Computed values

monoclinic In$_{2}$Ga$_{2}$Se$_{2}$STe (Cm) by rVV10 (remark: doubtful: the gap is so narrow that the bands may be inverted) => harmonic mean of the directional hole effective masses 0.215 mₑ
monoclinic germanium monosulfide (P2$_{1}$/m) by r2SCAN and r2SCAN+rVV10 => electronic dielectric constant 13.4, ε$_{ionic}$ 10.7, index of refraction (n) 3.66, n$_{max}$ − n$_{min}$ 1.501, normal-incidence reflectance below the band gap 0.326, optical polarizability 8.29 Å³ per formula unit; vs expt.: GeS (Pnma): electronic permittivity = 14.8 (along c), refractive index = 3.267 (at 589 nm)
tetragonal Pt$_{2}$CuZn$_{5}$ (I4/mmm) by r2SCAN => average volume per atom 14 A^3/atom
dmitryivanovite (monocalcium aluminate), La on the Ca site, Wyckoff 4e, x = 0.0, y = 0.21, z = 0.13 by r2SCAN with HSE06 band edges (remark: further charges may be stable) => number of unpaired electrons in the +1 charge state 0.00, number of unpaired electrons in the 0 charge state 1
orthorhombic W$_{3}$Mo$_{4}$ (Fmm2) by r2SCAN => longest Mo bond length in the first coordination shell 2.743 Å
hexagonal Zr$_{5}$In$_{3}$Se (P6$_{3}$/mcm) by r2SCAN => formation enthalpy -0.7 eV atom⁻¹
Li3Mn4O8 (C2/m) by r2SCAN+U => volume magnetization μ$_{0M}$ 0.081 T
triclinic MgPtMoO$_{6}$ (P$\bar{1}$) by r2SCAN => calculated direct gap E$_{g}$^dir 0.16 eV
triclinic C$_{16}$H$_{10}$Br$_{2}$O$_{3}$ (P$\bar{1}$) by r2SCAN+rVV10 shifted to the HSE06 gap => refractive index extrapolated to infinite wavelength 1.86, electronic dielectric constant 3.47, refractive index at 589 nm 1.96, long-wavelength refractive-index anisotropy 0.378, 589 nm birefringence 0.505, constringence 10
tetragonal YCu$_{8}$Ga$_{4}$ (I4/mmm) by r2SCAN => electronic density of states at the Fermi level N(E$_{F}$) 0.30 per eV per atom
tetragonal La$_{2}$Pt$_{2}$O$_{5}$ (P4$_{2}$/m) by r2SCAN => B$_{0}$ 149 GPa
orthorhombic Co$_{2}$UN$_{2}$ (Cmcm) by r2SCAN => average volume per atom 13 A^3/atom
triclinic C$_{24}$H$_{20}$ClNO$_{2}$Se$_{2}$ (P$\bar{1}$) by vdW-DF-cx (remark: doubtful) => effective mass of electrons 6.71 mₑ
rhombohedral BiSb$_{3}$Te$_{6}$ (R$\bar{3}$m), Cu interstitial defect by a hydrogen-like model (on r2SCAN+rVV10's band mass) (remark: a hydrogen-like estimate) => donor transition level below the conduction band minimum 0.00 eV, energy separation between the deepest defect level and the nearest band edge 0.00 eV
orthorhombic ScTi$_{2}$N$_{3}$ (Immm), Sn as a dilute alloying solute by r2SCAN (remark: it replaces Ti) => E$_{sol}$ at the solubility limit 3.39 eV, solute-induced volume change 6.8 Å³ per solute atom
rhombohedral CrTi$_{3}$(PO$_{4}$)$_{6}$ (R3) by r2SCAN => non-SOC r2SCAN band gap 0.72 eV